Computed values

We ran r²SCAN on SrPt3Ga2 (space group P6/mmm, no. 191) and found that its energy above the convex hull is 0.0 meV per atom, its cohesive energy is 5.03 eV/atom, its density of states at the Fermi level is 0.21 per eV per atom, its Sommerfeld parameter γ from the bare DOS at E_F is 2.94 mJ/(mol K²), its ρ_calc is 12.24 g cm⁻³ and its DFT+SOC formation energy is -0.915 eV/atom.

When Mg3NF3 (space group Pm-3m, no. 221) is calculated with r²SCAN, the constant-volume heat capacity (Cv, 50 K) is 9.8 J/(mol K), the constant-volume heat capacity (Cv, 100 K) is 49.0 J/(mol K), the constant-volume heat capacity (Cv, 200 K) is 110.6 J/(mol K), the constant-volume heat capacity (Cv, 298 K) is 138.6 J/(mol K), the constant-volume heat capacity (Cv, 600 K) is 163.8 J/(mol K) and the constant-volume heat capacity (Cv, 1000 K) is 170.8 J/(mol K).

When bazirite (BaZrSi3O9) is calculated with r2SCAN, quasi-harmonic to first order, at constant pressure, with the electrons' part, if any, the constant-pressure heat capacity C_p at 300 K computed with the r2SCAN functional is 232 J/(mol K).

When CrV2Se2S4 (space group Pc, no. 7) is calculated with r2SCAN+rVV10, the constant-volume heat capacity (Cv, 50 K) is 32.4 J/(mol K), the constant-volume heat capacity (Cv, 100 K) is 98.1 J/(mol K), the constant-volume heat capacity (Cv, 200 K) is 172.8 J/(mol K), the constant-volume heat capacity (Cv, 298 K) is 198.0 J/(mol K), the constant-volume heat capacity (Cv, 600 K) is 217.8 J/(mol K) and the constant-volume heat capacity (Cv, 1000 K) is 222.3 J/(mol K).

We ran PBEsol, harmonic on Ni7SbAs2 (space group I4/mmm) (element: Sb) and found that its edge ratio ν_high/ν_low of the lowest-frequency vibrational band gap calculated with PBEsol (1 if no gap opens) is 1.05, its harmonic ZPVE at the GGA-PBEsol level is 33.4 meV per atom, its phonon entropy at 298 K calculated with the PBEsol functional is 315 J/(mol K), its PBEsol antimony phonon band center is 148 cm⁻¹, its PBEsol ⟨F⟩ of Sb is 180 N/m and its Sb RMS thermal displacement per Cartesian direction at 0 K from PBEsol is 0.0336 Å.

We ran r²SCAN on Nb3Mo4 (space group I4/mmm, no. 139) and found that its energy above the convex hull is 2 meV per atom, its cohesive energy is 6.10 eV/atom, its density of states at the Fermi level is 0.54 per eV per atom, its Sommerfeld parameter γ from the bare DOS at E_F is 8.89 mJ/(mol K²) and its ρ_calc is 9.50 g cm⁻³.

We ran r²SCAN on SnHf2SiO8 (space group Immm) and found that its frequency of the lowest Γ-point optical mode (negative values denote imaginary frequencies) is 57.77 cm⁻¹, its average linear thermal expansion coefficient at 300 K is 4.135 ×10⁻⁶ K⁻¹, its average Grüneisen parameter at 300 K is 1.072, its molar heat capacity at constant pressure and 300 K is 217.1 J/(mol K) and its 298.15 K entropy is 199.6 J/(mol K).

We ran r²SCAN on YbTi2Al20 (space group Fd-3m) and found that its energy above the convex hull is 0.0 meV per atom, its cohesive energy is 3.85 eV/atom, its density of states at the Fermi level is 0.35 per eV per atom, its Sommerfeld parameter γ from the bare DOS at E_F is 18.9 mJ/(mol K²), its ρ_calc is 3.48 g cm⁻³ and its DFT+SOC formation energy is -0.235 eV/atom.

We ran r2SCAN+rVV10, harmonic, at constant volume on AgCd2GaSe4 (space group Cm, no. 8) (element: Ag) and found that its C_v (r2SCAN, harmonic, T = 298 K) is 191.2 J/(mol K).

We ran PBEsol+DMFT at 600 K, paramagnetic on orthorhombic perovskite CaVO3 (double counting: following, bands: pbesol, kelvin: 600) and found that its band gap of the paramagnetic state from DMFT is 0.0 eV, its correlation-induced mass enhancement calculated with DMFT is 1.72, its linear specific-heat coefficient γ (DMFT, per f.u.) is 9.7 mJ/(mol K²), its DMFT long-time local moment along one axis in the paramagnetic state, maximum over sites is 0.45 μB and its maximum root-mean-square z component of the instantaneous local moment in DMFT is 1.57 μB. When CaVO3 (Pnma) is measured, the Sommerfeld coefficient is 9.25 mJ/(mol K²) (below 20 K, by heat-pulse calorimetry, on a polycrystal).

We ran r²SCAN on Ti3CuC (space group Cmcm, no. 63) and found that its energy above the convex hull is 16 meV per atom, its cohesive energy is 5.61 eV/atom, its density of states at the Fermi level is 0.57 per eV per atom, its Sommerfeld parameter γ from the bare DOS at E_F is 6.70 mJ/(mol K²) and its ρ_calc is 5.38 g cm⁻³.

We ran PET-OMAD-S (machine-learned potential) on Ta3AlB8 (space group P6/mmm) and found that its frequency of the lowest Γ-point optical mode (negative values denote imaginary frequencies) is 72.86 cm⁻¹, its average linear thermal expansion coefficient at 300 K is 7.869 ×10⁻⁶ K⁻¹, its average Grüneisen parameter at 300 K is 1.812, its molar heat capacity at constant pressure and 300 K is 199.1 J/(mol K) and its 298.15 K entropy is 192.2 J/(mol K).